First-principles data

1. FeGaRb2Se4 (space group Fddd): r2SCAN+rVV10 principal component of the electric field gradient at the gallium site -1.00 ×10²¹ V/m², quadrupole asymmetry parameter for gallium 0.10, Ga quadrupolar coupling magnitude 4.13 MHz, highest Ga NQR frequency 2.07 MHz, principal component of the electric field gradient at the selenium site 17.7 ×10²¹ V/m², quadrupole asymmetry parameter for selenium 0.76
2. ZnAl2GeN4 (space group I-42m): HSE E_f -0.87 eV/atom
3. S2TeZn3 (space group Imm2): GGA-PBEsol (remark: doubtful) average ε∞ 7.210, orientationally averaged refractive index in the long-wavelength limit 2.685
4. Al2SnTe (space group I-42d): r2SCAN+rVV10 C11 71.6 GPa, C12 37.7 GPa, C13 35.8 GPa, C33 73.1 GPa, C44 33.1 GPa, C66 35.2 GPa
5. (10-11) CN3Ta4 surface (space group R3m): r²SCAN surface formation energy 2.64 J/m2
6. Ce2Ge2In (space group P4/mbm): r²SCAN volume 25.1 Å³ per atom; vs measured: volume 25.06 Å³/atom (diffraction)
7. NiPd2Sc3 (space group P4/mmm), -1% uniaxial deformation along [110]: optB88-vdW mean density of states in a window of roughly ±0.2 eV centred on EF 0.645 states/eV per atom, energy relative to the unstrained structure 0.475 meV per atom, stress along the uniaxial loading direction (positive for tension) -1.138 GPa
8. CaCu2GaSi (space group I4mm): PET-OMat-S (machine-learned potential) (remark: without LO-TO splitting) top zone-centre optical mode 307 cm-1
9. AgF6P (space group Fm-3m): r²SCAN volumetric mass density 3.11 g/cc, E_hull (compound itself excluded from the hull) 34 meV per atom, atomization energy per atom 3.86 eV/atom
10. Hf2TaNbGe2 (space group Immm): r²SCAN G-modulus 73.9 GPa, modulus of elasticity 193 GPa, Poisson ratio (ν) 0.30, volumetric mass density 11.8 g/cc, bulk modulus (K) 163 GPa, universal anisotropy factor AU 2.9
11. AuCu2Se4Sn (space group I-42m): r²SCAN Sn 5p orbital occupancy per atom 2.0, Se 4p orbital occupancy per atom 4.6, occupied Se 4p band center relative to the Fermi level -3.52 eV
12. F7Mn12O17 (space group P1): r2SCAN+U E_f -2.10 eV/atom
13. CuNbSi2 (space group P4/nmm): r²SCAN ρλ along the worst axis 48.2 ×10⁻¹⁶ Ω m²
14. Cm2RuH6 (space group Fm-3m): r²SCAN E_f -0.51 eV/atom
15. LiCN4H2O (space group P-1): HSE12 calculated minimum direct band gap 6.217 eV
16. FOY (space group P21/c), temperature: 300: Boltzmann equation in PET-MAD, on a structure that the potential relaxed and DFT didn't average lattice thermal conductivity at room temperature from the Boltzmann transport equation with a machine-learned potential 7.94 W m⁻¹ K⁻¹, phonon thermal conductivity in the direction of highest conductivity at room temperature from Boltzmann transport calculations with an ML potential 10.38 W m⁻¹ K⁻¹, κL along the lowest-κ direction at room temperature (MLIP, BTE) 5.82 W m⁻¹ K⁻¹, κL anisotropy (max/min) at room temperature from the phonon BTE with an ML potential 1.78, direction-averaged LTC in the isotopically pure limit at room temperature (MLP-based phonon BTE) 7.94 W m⁻¹ K⁻¹, mean frequency-normalised phonon linewidth at room temperature from MLIP-based Boltzmann transport 1.80 %
17. Mn2Os(CN)6 (space group P-31m), at 300 K: r²SCAN 50% quantile of the κL-weighted phonon frequency distribution for a 100 nm grain size 59 cm-1, 90% quantile of the κL-weighted phonon frequency distribution for a 100 nm grain size 152 cm-1
18. (107) Co3Fe2 surface (space group I4/mmm): r²SCAN E_vac − EF 4.61 eV
19. Cl5MnNa2 (space group Cmcm): HSE calculated minimum vertical gap between the valence and conduction bands 2.39 eV
20. CaCrLaO6W (space group Pc): r2SCAN+U volume magnetization μ0M 0.097 T
21. Cl12Sc7 (space group R3): r²SCAN net magnetic moment μ 0.00 Bohr magnetons per atom
22. C4H9NO4Te (space group Pc): HSE06+D3 calculated minimum direct band gap 4.411 eV
23. Nb8Tl (space group I4/mmm): PET-OMAD-S (machine-learned potential) (remark: without LO-TO splitting) top zone-centre optical mode 201 cm-1
24. Pd2SbSn (space group P-6m2): r²SCAN interband ε2 at 0.5 eV 58, interband ε2 at 0.75 eV 43, interband ε2 at 1 eV 28, interband ε2 at 1.25 eV 25, interband ε2 at 1.5 eV 22, interband ε2 at 2 eV 16
25. (110) Ge2NiPr surface (space group Cmcm), NSP calculation: r²SCAN E_vac − EF 3.09 eV
26. K7NaNb8O16F16 (space group P1): r2SCANh E_f -3.15 eV/atom
27. D03 Fe3Ga (space group Fm-3m): r²SCAN interband ε2 at 3 eV 13, interband ε2 at 5 eV 6.0
28. brownmillerite Ca2Fe2O5, temperature: 600 K: r2SCAN+U phonon thermal conductivity (κph) 2.2 W m⁻¹ K⁻¹, isotope-pure lattice thermal conductivity (LTC) 2.2 W m⁻¹ K⁻¹, κ_lat (grain size 100 nm) 2.0 W m⁻¹ K⁻¹, lattice thermal diffusivity αL 0.71 mm²/s, CV per unit volume 3.13 MJ/(m³ K), heat-capacity-weighted anharmonic phonon linewidth as a percentage of frequency 7.6
29. ordered YHf0.5Ti0.5NO2 (space group C2): MACE-MPA-0 (machine-learned potential) Debye temperature ΘD from the average sound velocity 512.1 K
30. ordered NaBr0.8Cl0.2 (space group Immm): HSE calculated band gap Eg 5.54 eV
31. Ag3Ga9In (space group C2/m): r²SCAN nearest-neighbour spacing d(Ag–Ag) 2.67 angstrom, Ag–Ga nearest-neighbor distance 2.67 angstrom, nearest-neighbour spacing d(Ga–Ga) 2.68 angstrom, Ag–In nearest-neighbor distance 3.26 angstrom
32. (11-2) La2OTh3 surface (space group C2/m): r²SCAN surface formation energy 0.94 J/m2